| formula | space group | system | theory | remark | calculated electronic band gap [eV] | expt. |
|---|---|---|---|---|---|---|
| PtNiSr3O6 | R-3c | - | PBEsol+DMFT | - | 3.38 | - |
| ScLuGe2O7 | C2 | - | DFT-HSE06 | - | 5.97 | - |
| TiLaSbO6 | P-31c | - | DFT-r2SCAN | - | 3.57 | - |
| Ba8Y4Cu12O25 | Cmmm | - | DFT-r2SCAN | - | 0.00 | - |
| MnLaSb3 | Pbcm | - | DFT-HSE06 | - | 0.00 | - |
| NiGaO3 | P-1 | - | DFT-HSE06 | - | 2.15 | - |
| MgFeB4 | Pbam | - | DFT-r2SCAN | - | 0.00 | - |
| zinc-blende InP | F-43m | - | PBE0 | - | 1.98 | band gap 1.41 eV |
| Sr4CuAgN2 | Amm2 | - | DFT-HSE06 | - | 0.00 | - |
| MgMn2P2O8F2 | P-1 | - | DFT-HSE06 | - | 3.32 | - |
| YMg2Sn2 | P4/mmm | - | DFT-r2SCAN | - | 0.00 | - |
| K2SmMoO4(PO4) | Ibca | - | DFT-HSE06 | 4f levels left out | 5.56 | - |
| SnCs3F7 | P4/mbm | - | DFT-r2SCAN | - | 4.60 | - |
| Li5HF4 | R-3m | biaxial ε_∥ = +3%, (0001) plane | TASK | - | 7.68 | - |
| GaPtCoSc | F-43m | - | DFT-r2SCAN | - | 0.00 | - |
| RhBiF6 | R-3 | - | DFT-HSE06 | - | 3.69 | - |
| AlGa2PAs2 | P3m1 | biaxial ε_∥ = -0.75%, (0001) plane | DFT-HSE06 | - | 1.88 | - |
| FeAu4PdSb | P4/mmm | - | PBEsol+DMFT | not the ground state | 0.00 | - |
| Zr2ON2 | P1 | - | DFT-HSE06 | - | 2.81 | - |
| Ag2SrGeS4(001) | I222 | 11.4 Å slab | DFT-HSE06 | - | 2.08 | bulk Ag2SrGeS4 (tetragonal Ag2BaGeS4 type, I-42m): band gap 1.73 eV (powder, diffuse reflectance) |
| CaNaHO | Cm | - | DFT-HSE06 | - | 5.03 | - |
| AuAg2SiS4 | I-42m | - | DFT-r2SCAN | - | 0.00 | - |
| cubic CABB | - | P = 2 GPa | HSE03 | - | 1.88 | Cs2AgBiBr6 (double perovskite, Fm-3m) at ambient pressure: band gap 2.19 eV |
| NpIn2PbBr8 | P2/m | - | r²SCAN+U | - | 0.55 | - |